DFT results

## TiVAs (space group P-62m), on the lattice of TiCrAs
r2SCAN results
average nearest-neighbor distance: 2.479 angstrom
V-site bond length averaged over the 12 nearest neighbours: 2.723 angstrom

## Tl2U3O8(IO3)4 (space group P-1)
HSE06 results
calculated minimum direct energy gap: 3.68 eV
calculated band gap with SOC: 3.34 eV
calculated lowest direct energy gap with spin–orbit effects: 3.34 eV

## monoclinic InGa2Sb3 (space group Cc)
HSE06 + SOC results
intrinsic thermopower at room temperature with a scattering rate proportional to the density of states: -651 μV K⁻¹
intrinsic thermopower at 600 K with a scattering rate proportional to the density of states: -314 μV K⁻¹
intrinsic thermopower at 900 K with a scattering rate proportional to the density of states: -217 μV K⁻¹

## triclinic SrCo2(PO4)2 (space group P-1)
HSE06 results
optical dielectric constant: 2.70
refractive index n: 1.64
refractive index anisotropy (Δn): 0.040
sub-bandgap reflectance: 0.059
optical polarizability: 15.3 Å³ per formula unit

## triclinic Ga3Al10O17 (space group P-1)
r2SCAN results
crystal density: 3.96 g cm⁻³
E_compound − E_competing phases: 108 meV atom⁻¹
cohesion energy: 5.97 eV atom⁻¹
density of states at the Fermi level: 0.02 per eV per atom

## non-crystalline SiO2-Al2O3 (molar ratio 74.2:25.8)
r2SCAN+rVV10 results
remark: a learned potential made the glass; this method failed its lab check; its conductivities tend to be low
thermal conductivity (Allen-Feldman, 300 K): 0.930 W/(m·K)
thermal diffusivity κ/(ρc) at room temperature: 0.511 mm²/s

## trigonal WMo2S6 (space group P3m1), holes
HSE06 + SOC results
Seebeck coefficient (1e+18 cm⁻³ doping, 300 K): 454 μV K⁻¹
Seebeck coefficient (1e+19 cm⁻³ doping, 300 K): 259 μV K⁻¹
Seebeck coefficient (1e+20 cm⁻³ doping, 300 K): 92 μV K⁻¹
Seebeck coefficient (1e+21 cm⁻³ doping, 300 K): 26 μV K⁻¹

## orthorhombic RbCuPdF5 (space group Imma)
r2SCAN+U results
mean atomic volume: 15.5 Å^3/atom
measured: RbCuPdF5 (Pnma): volume 16.70 Å³/atom (diffraction)

## K4AuO4 (space group I4/m)
r2SCAN results
mean Bader basin volume V_Bader of K: 19.6 Å3
mean Bader basin volume V_Bader of Au: 22.1 Å3
mean Bader basin volume V_Bader of O: 16.2 Å3

## La3(BO3)S3 (space group P-1)
r2SCAN results
Fröhlich coupling constant α for electrons: 2.33
binding energy of the electron polaron: 102 meV
valence-band Fröhlich constant: 2.52
hole polaron binding energy: 110 meV
average longitudinal optical (LO) phonon energy: 42 meV

## trigonal Tl3Zn2VF9 (space group P-3m1)
r2SCAN+U results
μ_0M: 0.16 T

## tetragonal MnO(1 0 0) surface (space group P42/mnm)
r2SCAN+U results
surface ionization potential (IP): 4.42 eV